DFT results

- Fe4O5 (space group #63): HSEsol bulk modulus 211 GPa [observed: bulk modulus 185.7 GPa (high-pressure Fe4O5, X-ray diffraction under compression)]
- Zr5In3 (space group Cmmm): DFT (r2SCAN) mean Bader basin volume (Zr) 19.6 Å³, mean Bader basin volume (In) 26.8 Å³
- Sn2O5S (space group #114), C on the O site (CO), site 8e at 0.17 0.19 0.65: r2SCAN with HSE06 band edges transition level above valence band (-1/-2) 2.27 eV, transition level below conduction band (-1/-2) 2.33 eV
- Tl2SnB2O6 (space group #166): hybrid DFT (HSE06) computed band gap 4.7 eV
- junction between In0.5625Ga0.4375As0.875P0.125 and In0.6875Al0.3125As0.625P0.375, strained to InP (001): HSE06 + SOC electron barrier from the first layer into the second 0.396 eV, hole barrier from the first layer into the second 0.254 eV, computed first layer's gap 0.707 eV, computed second layer's gap 1.358 eV
- Ga8As7N (space group #216), As–Ga antisite pair, charge: 0: DFT (r2SCAN) energy to exchange two nearby atoms 2.10 eV
- ZnNi6W (space group #123): DFT (r2SCAN) interband ε2 (3 eV) 19, interband ε2 (5 eV) 6.9
- In3Mg20Sr6 (space group #166): DFT (r2SCAN) volume 28 Å³ per atom